With r²SCAN+rVV10, we obtain for ITcTh [R-3m, No. 166] a mean atomic volume of 30.4 Å³ per atom.

With DFT (r2SCAN), we obtain for MnNSiY [P4/nmm, No. 129] a largest spin magnetic moment in an atom-centered sphere of 2.32 μB.

Calculations on a vacant oxygen site (Va_{O}) in magnesium aluminate [Cmcm, No. 63] (on the 8f position with (x, y, z) = (0, 0.27, 0.61)) with r²SCAN with HSE06 band edges (remark: further charges may be stable) yield a (+2/+1) CTL above the VBM of 3.55 eV, a (+2/+1) CTL below the CBM of 3.57 eV, a (+1/0) CTL above the VBM of 4.06 eV and a (+1/0) CTL below the CBM of 3.06 eV.

Calculations on a bilayer of PbO with r²SCAN+rVV10 yield a work of separation of 0.342 J/m2, a shear stiffness of 43.1 GPa/nm and a vertical distance between the layers' facing surface atoms of 2.701 Å.

Calculations on a vacant oxygen site (Va_{O}) in Ca2ClO4V [Pbcm, No. 57] (crystallographic site 8e at (0.46, 0.23, 0.62), synthesis conditions most favoring the defect) with r²SCAN with HSE06 band edges (remark: further charges may be stable) yield a defect formation energy ΔHD,q (q = +2, EF = EV) of -4.25 eV, a defect formation energy ΔHD,q (q = +1, EF = EV) of -1.66 eV and a defect formation energy ΔHD,q (q = 0, EF = EV) of 1.67 eV.

Calculations on AuBa6Rh2 [P-31m, No. 162] with DFT (r2SCAN) yield a mean atomic volume of 43.5 Å³ per atom.

Calculations on Co2MgZr [Fm-3m, No. 225] with DFT (PBEsol) yield a single-crystal elastic constant C44 of 79.25 GPa, a Poisson's ratio (Hill) of 0.287, an aggregate compressional wave velocity VP of 5.931 km s⁻¹, a S-wave velocity of the polycrystalline material of 3.242 km s⁻¹ and a Debye temperature from elastic wave velocities of 445.4 K.

With DFT (r2SCAN), we obtain for AlCa [I4/mmm, No. 139] a reflectance at a wavelength of 450 nm of 55 %, a reflectance at a wavelength of 550 nm of 61 %, a reflectance at a wavelength of 633 nm of 60 % and a reflectance at a wavelength of 650 nm of 60 %.

Calculations on electrons in Ba2O7Ta2 [Cmcm, No. 63] with r²SCAN + spin-orbit coupling yield a Seebeck coefficient at 300 K and a carrier concentration of 1e+18 cm⁻³ of -558 uV/K, a Seebeck coefficient at 300 K and a carrier concentration of 1e+19 cm⁻³ of -362 uV/K, a Seebeck coefficient at 300 K and a carrier concentration of 1e+20 cm⁻³ of -177 uV/K and a Seebeck coefficient at 300 K and a carrier concentration of 1e+21 cm⁻³ of -70 uV/K.

Calculations on the (11-1) surface plane of diopside (calcium magnesium metasilicate) [C2/c, No. 15] with DFT (r2SCAN) yield an E_surf of 1.22 J/m2.

With mBEEF, we obtain for BiIn3Te4 [I4/mmm, No. 139] (remark: doubtful: it includes the strain energy of another functional's geometry) a ΔHf of -0.25 eV per atom.

Experiment gives IrO2 (P42/mnm) a = 4.498 Å (powder, X-ray diffraction). With PBE0, we obtain for iridium oxide [P42/mnm, No. 136] an a-axis length of 4.470 Å and a c of 3.138 Å.

Calculations on In4ZrSe6 [P-3m1] with r²SCAN+rVV10 yield a ΔHf of -0.89 eV per atom.

Calculations on Ca2LaTe4Y [P2/m, No. 10] with r²SCAN+rVV10 yield an interband contribution to ε2 at 0.5 eV of 0.96, an interband contribution to ε2 at 0.75 eV of 6.5, an interband contribution to ε2 at 1 eV of 3.4, an interband contribution to ε2 at 1.25 eV of 1.7, an interband contribution to ε2 at 1.5 eV of 1.7 and an interband contribution to ε2 at 2 eV of 1.8.

With r²SCAN+rVV10, we obtain for Sr2CaS3 [P-3m1] an elastic shear modulus of 38.1 GPa, an E-modulus of 93.5 GPa, a negative ratio of transverse to axial strain of 0.23, a density ρ of 3.35 g/cm^3, a bulk modulus of 57.0 GPa and an AU of 0.47.

With r²SCAN+rVV10, we obtain for ClO9ReS2 [P-1, No. 2] an energy above the convex hull of 0.0 meV per atom, a cohesive energy of 4.49 eV per atom, a density ρ of 3.72 g/cm^3 and a formation energy with SOC of -1.316 eV per atom.